First-principles data

Crystal	Symmetry	System	Functional	Remark	Result	experiment
Au$_3$FrK$_2$Sb$_2$	R-3m	-	r2SCAN+rVV10	-	electron DOS mass m$_{de}$ 0.25 mₑ; electron effective density of states (Nc) at 300 K 3.2e+18 cm⁻³; E$_{CB2}$ − E$_{CB1}$ 0.67 eV; effective mass of holes 0.42 mₑ; hole DOS mass m$_{dh}$ 1.8 mₑ; effective density of states for holes at T = 300 K 5.8e+19 cm⁻³	-
Ac$_4$LiO$_8$Pt	Cmmm	-	DFT (r2SCAN)	-	average Bader charge of Li 0.91 e; average Bader charge of Pt 0.93 e; average Bader charge of Ac 2.23 e; average Bader charge of O -1.35 e	-
BN$_3$Sr$_3$	P4/mmm	native N interstitial	hybrid DFT (HSE06)	-	trap level E$_t$ − E$_v$ (0/+) 0.64 eV; donor ionization energy (0/+) 0.69 eV; acceptor ionization energy (-/0) 0.85 eV; trap depth E$_c$ − E$_t$ (-/0) 0.48 eV	-
Ca$_3$CoFe$_7$O$_{24}$Sr$_5$	Cm	-	r2SCAN+U	-	E$_{hull}$ 30 meV per atom; density 5.19 g/cm³	-
cubic Rb$_2$Te	-	-	r2SCAN+rVV10	-	nearest-neighbour Rb–Te distance 3.67 Å	-
thortveitite-type Mn$_2$O$_7$P$_2$	-	-	r2SCAN+U	-	volume 11.5 Å³ per atom	volume = 11.45 Å³/atom (diffraction)
Mn(BF4)2	Pnma	-	hybrid DFT (HSE06)	-	calculated VBM–CBM gap 7.84 eV	-
Al$_2$INaS$_3$	Cm	-0.75% (001) biaxial strain	DFT (r2SCAN)	-	cell parameter a 12.40 Å; lattice parameter b 3.725 Å; lattice constant c 8.014 Å; density 2.707 g/cm³; mean NN distance 2.358 Å; d$_{min}$(Na–first shell) 2.736 Å	-
AgHgO$_4$P	Pc	-	SevenNet-l3i5+D3(BJ) (machine-learned potential)	doubtful: it relaxed to a cell whose proportions differ from the given one's by over 8%	lowest optical-branch frequency at the BZ center (negative for an imaginary mode) 25.51 cm^-1	-
C14H8N6O4Pb	P21212	-	r2SCAN+rVV10	-	ΔE$_f$ -0.20 eV/atom	-
Ca$_2$PaS$_4$	Pbam	-	DFT (r2SCAN)	-	nearest-neighbour Pa–S distance 2.71 Å; nearest-neighbour Ca–S distance 2.87 Å	-
U4Te3O4	I4/mmm	N substituting for O, 25% N	hybrid DFT (HSE06)	-	net μ$_{spin}$ per cell 9 Bohr magnetons; largest local spin magnetic moment μ$_{spin}$ 2.602 Bohr magnetons	-